According to DFT (r2SCAN), KNO₆S [P3, No. 143] has a volume of 13.4 Å^3/atom.
According to DFT (r2SCAN), CsO₅Ti₂Tl [Cm, No. 8] has a highest Γ-point phonon frequency without LO–TO splitting of 867 cm^-1, a phonon frequency ω of the strongest Raman-active mode with 120 < ω < 400 cm⁻¹ of 268 cm^-1, a scattering efficiency S of the strongest band at Raman shifts from 120 to 400 cm⁻¹ of 270.4 10⁻⁹ per cm and steradian, a total Raman scattering efficiency in the 120–400 cm⁻¹ range (excluding LO modes) of 663.5 10⁻⁹ per cm and steradian and a fraction of the full spectrum's integrated Raman intensity due to the strongest line from 120 to 400 cm⁻¹ of 22 %.
According to DFT (LDA), a sheet of ZrSnSe4 has a density of states within about 0.2 eV of the Fermi energy of 0.210 states/eV per atom.
According to DFT (PBEsol), GeHf₂ [I4/mcm, No. 140] (at p = 6 GPa) has a lattice parameter along the a axis of 6.460 Å, a cell length c of 5.194 Å, a ρ_calc of 13.16 g/cm^3, a mean nearest-neighbour distance of 2.710 Å, a shortest Hf nearest-neighbour distance of 2.766 Å and a longest Hf–X distance (X = first-shell neighbor) of 3.453 Å. Measurements on GeHf2 (I4/mcm) at ambient pressure find a = 6.596, c = 5.291 Å (polycrystal, X-ray powder diffraction).
According to hybrid DFT (HSE06), cesium chromium trichloride (CsCrCl₃) [Cmcm, No. 63] has a largest atomic magnetic moment of 3.45 μ_B, a volume magnetization μ0M of 0.00 T and an energetic preference for ferromagnetism over the lowest-lying alternative ordering of -49 meV per magnetic atom. When CsCrCl3 (phase not stated) is measured, the ordered moment is 3.2 μB (for Cr, neutron diffraction).
According to DFT (r2SCAN), BCaOs [P6₃/mmc, No. 194] has a ρ_calc of 8.00 g/cm^3, a formation energy ΔEcp relative to the most competing phases of 116 meV atom⁻¹, a cohesion energy of 5.64 eV per atom and a DOS at the Fermi level of 0.32 per eV per atom.
At the the Bethe-Salpeter equation (on r²SCAN's bands) level, O₂RbSb [P2₁/m, No. 11] shows a BSE binding energy of the lowest singlet exciton of 0.656 eV, a splitting between the lowest singlet and the lowest bright exciton of 0.000 meV, a total oscillator strength per unit volume of the lowest-energy bright exciton of 4.42 per nm³, a lowest bright exciton oscillator strength for optimally polarised light of 13.3 per nm³ and a singlet–triplet energy gap ΔEST of 545.2 meV.
According to DFT (PBEsol), B₄W₂Zr [Immm, No. 71] has a ρ_calc of 11.78 g/cm^3 and a DOS at the Fermi level of 0.30 per eV per atom.